Simulation summary

When tetragonal CS₂ in P4₂/mnm (at a pressure of 1 GPa) is calculated with rVV10, the lowest optical phonon at the zone centre (negative if imaginary) is 69.12 cm⁻¹.
When Pd3Te2Se6 in R-3 is calculated with r²SCAN, the electrons per atom (filled shells, Pd 4d) is 9.0, the band centre from the Fermi level (filled shells, Pd 4d) is -3.66 eV, the electrons per atom (filled shells, Te 5s) is 1.8, the band centre from the Fermi level (filled shells, Te 5s) is -12.25 eV, the electrons per atom (filled shells, Te 5p) is 3.9 and the band centre from the Fermi level (filled shells, Te 5p) is -4.23 eV.
When In5SiS4 in I4/m (on the lattice of Sc5SiS4) is calculated with r²SCAN, the theoretical band gap is 0.0 eV.
We ran r²SCAN on delafossite AgAlO₂ in R3̄m and found that its lattice constant a is 2.879 Å, its lattice constant c is 18.38 Å, its density is 6.298 g/cm³, its mean distance to the nearest neighbour is 1.965 Å and its shortest distance from Ag to another atom is 2.110 Å. In the lab, it shows a = 2.89, c = 18.27 Å (3-layer polytype, powder).
We ran r²SCAN+U on tetragonal MgNi₂O₄ in I4₁/amd and found that its effective density of valence states at 300 K is 3e+19 per cm³, its distance to the next valence band of its spin is 0.24 eV and its distance to the valence top of the other spin is 1.07 eV.
When a vertical MgAl₂Se₄/InSe heterostructure of monolayers is calculated with r²SCAN+rVV10 with HSE06 band edges, the electron barrier from the lower sheet into the upper is 0.802 eV.
When MgHfIrAl in F-43m is calculated with r²SCAN, the hole mass (harmonic mean over directions) is 0.615 m_e.
When a tellurium antisite on the cadmium site in orthorhombic ordered CdTe₀.₇₅S₀.₂₅ in Pmm2 (Wyckoff site 1a, (x, y, z) = (0, 0, 0), atomic chemical potentials minimizing the defect formation energy) is calculated with r²SCAN+rVV10 with HSE06 band edges, the formation energy with Fermi level at valence band top (charge +3) is 1.48 eV, the formation energy with Fermi level at valence band top (charge +2) is 0.86 eV, the formation energy with Fermi level at valence band top (charge +1) is 1.07 eV, the formation energy with Fermi level at valence band top (charge 0) is 1.63 eV, the formation energy with Fermi level at valence band top (charge -1) is 2.89 eV and the formation energy with Fermi level at valence band top (charge -2) is 4.26 eV.
We ran GGA-PBEsol on hexagonal RbScTe₂ in P6₃/mmc (remark: doubtful) and found that its mean electronic relative permittivity is 8.480, its mean lattice thermal conductivity at 300 K is 2.490 W/(m K), its lattice thermal conductivity across the c axis at 300 K is 2.728 W/(m K), its lattice thermal conductivity along the c axis at 300 K is 2.013 W/(m K), its mean lattice thermal conductivity at 300 K with a single isotope of each element is 2.518 W/(m K) and its long-wavelength refractive index (mean over directions) is 2.912.
We ran HSE06 on hexagonal ordered Cs₂Rb₀.₅Na₀.₅Bi in P6̄m2 and found that its theoretical band gap is 0.3 eV.
We ran r²SCAN with spin–orbit coupling on orthorhombic TaNiAs in Pnma (remark: The undoped crystal's own electrons and holes change the coefficient by 10 μV/K or more up to 10²¹ per cm³ at 300 K, up to 10²¹ at 600 K and up to 10²¹ at 900 K, and the second set's often at heavier doping and lower temperature too. Those values hang on the overlap, and on giving electrons and holes the same relaxation time. r2SCAN can close a real gap. HSE06 gives these bands no gap) and found that its undoped conductivity over relaxation time (c, 300 K) is 41 ×10¹⁸ per Ω m s, its undoped conductivity over relaxation time (c, 600 K) is 58 ×10¹⁸ per Ω m s and its undoped conductivity over relaxation time (c, 900 K) is 79 ×10¹⁸ per Ω m s.
When rhombohedral TbAl₃ in R3̄m is calculated with r²SCAN, the interband ε2 (3 eV) is 21 and the interband ε2 (5 eV) is 7.9.
When rhombohedral V₃Mn₂Ga₂ in R3̄m is calculated with r²SCAN, the resistivity times mean free path along worst axis is 58.8 ×10⁻¹⁶ Ω m².
When electrons in NaInO2 in R-3m is calculated with r²SCAN with spin–orbit coupling, the highest power factor over relaxation time (300 K) is 2.3 ×10¹⁰ W/(m K² s), the highest power factor over relaxation time (600 K) is 6.3 ×10¹⁰ W/(m K² s) and the highest power factor over relaxation time (900 K) is 11 ×10¹⁰ W/(m K² s).
When Al substituting for S in β-GaS in P63/mmc (1 in 16) is calculated with LDA (remark: doubtful: it includes the strain energy of another functional's geometry), the substitution energy is 3.7 eV.
When BaGd2ZnO5 in Pnma (at 600 K) is calculated with r²SCAN, the lattice thermal conductivity within one 100 nm grain (a) is 1.4 W/(m K), the lattice thermal conductivity within one 100 nm grain (b) is 1.9 W/(m K) and the lattice thermal conductivity within one 100 nm grain (c) is 1.4 W/(m K).
When holes in RuGa3 in P42/mnm is calculated with r²SCAN with spin–orbit coupling (remark: The undoped crystal's own electrons and holes change the coefficient by 10 μV/K or more up to 10¹⁸ per cm³ at 600 K and up to 10¹⁹ at 900 K, and the second set's often at heavier doping and lower temperature too. Those values hang on the gap, and on giving electrons and holes the same relaxation time. HSE06 gives these bands a gap of 0.80 eV), the highest power factor over relaxation time (300 K) is 9.7 ×10¹⁰ W/(m K² s), the highest power factor over relaxation time (600 K) is 28 ×10¹⁰ W/(m K² s) and the highest power factor over relaxation time (900 K) is 49 ×10¹⁰ W/(m K² s).
We ran r²SCAN on FeB-type HfSi in Pnma and found that its plasma energy is 2.9 eV, its root mean square Fermi speed is 0.56 ×10⁶ m/s, its coupling weighted logarithmic mean phonon energy is 21 meV, its coupling weighted root mean square phonon energy is 28 meV, its lambda times mean square phonon energy is 110 meV² and its phonon energy below which half of lambda lies is 17 meV.
When the (100) surface plane of orthorhombic PdF₄ in Fdd2 (t_film = 13.8 Å) is calculated with r²SCAN, the surface electron affinity is 8.8 eV.
We ran optB88-vdW on cubic TiMoNiAl in F4̄3m and found that its lowest optical phonon at the zone centre (negative if imaginary) is 171.8 cm⁻¹.
When trigonal Bi₂Sn₂Se₅ in P3̄m1 is calculated with HSE06, the theoretical band gap is 0.6 eV.
When rhombohedral SrMnF₆ in R3̄m is calculated with N12, the lowest optical phonon at the zone centre (negative if imaginary) is 27.21 cm⁻¹.
When orthorhombic La₃BiO₄Se₃ in Amm2 is calculated with r²SCAN with spin–orbit coupling, the undoped Seebeck coefficient (900 K) is 406 μV/K.
We ran HSE06 on Mn2AlHfSiN5 in P21 and found that its theoretical band gap is 3.1 eV.
When Sc4Bi3 in I-43d is calculated with r²SCAN+rVV10, the field gradient Vzz (Sc) is 0.80 ×10²¹ V/m², the field gradient's asymmetry (Sc) is 0.00, the quadrupole coupling size (Sc) is 4.24 MHz, the highest NQR line (Sc) is 0.909 MHz, the field gradient Vzz (Bi) is 7.14 ×10²¹ V/m² and the field gradient's asymmetry (Bi) is 0.00.
When a missing oxygen atom in monoclinic Bi₂Ti₂O₇ in C2/m (Wyckoff position 8j (0.23, 0.33, 0.74)) is calculated with r²SCAN with HSE06 band edges (remark: further charges may be stable), the transition level above valence band (+2/0) is 2.89 eV, the transition level below conduction band (+2/0) is 0.97 eV, the transition level above valence band (0/-1) is 3.27 eV, the transition level below conduction band (0/-1) is 0.59 eV, the transition level above valence band (-1/-2) is 3.54 eV and the transition level below conduction band (-1/-2) is 0.32 eV.
We ran r²SCAN+rVV10 on zinc-blende AlSb and found that its shear modulus is 32 GPa and its Young's modulus is 81 GPa. As measured, it has a shear modulus of 32.5 GPa (isotropic average) and a Young's modulus of 79.4 GPa (zincblende, isotropic polycrystal average).
We ran r²SCAN with spin–orbit coupling on holes in IOF3 in P212121 and found that its Seebeck coefficient at 900 K (doping 1e+18 per cm³) is 733 μV/K, its Seebeck coefficient at 900 K (doping 1e+19 per cm³) is 535 μV/K, its Seebeck coefficient at 900 K (doping 1e+20 per cm³) is 338 μV/K and its Seebeck coefficient at 900 K (doping 1e+21 per cm³) is 155 μV/K.
We ran r²SCAN on hexagonal CaPd₃Cu₂ in P6/mmm and found that its quadrupole coupling size (Pd) is 118 MHz, its highest NQR line (Pd) is 32.9 MHz, its field gradient Vzz (Cu) is -4.70 ×10²¹ V/m², its field gradient's asymmetry (Cu) is 0.00, its quadrupole coupling size (Cu) is 25.0 MHz and its highest NQR line (Cu) is 12.5 MHz.
When monoclinic Sr₂NbMoO₆ in C2/m is calculated with r²SCAN+U, the electron density of states mass is 1.8 m_e, the effective density of conduction states at 300 K is 5.9e+19 per cm³, the distance to the next conduction band of its spin is 0.51 eV, the hole mass is 2.5 m_e, the hole density of states mass is 4.2 m_e and the effective density of valence states at 300 K is 2.1e+20 per cm³.
We ran r²SCAN+rVV10 on C7H5O2Cl in P-1 and found that its theoretical band gap is 3.5 eV.
When rhombohedral Ti₃WN₆ in R3̄m is calculated with r²SCAN, the density is 5.40 g/cm³, the cohesive energy is 6.08 eV/atom and the states at Fermi level is 0.02 per eV per atom.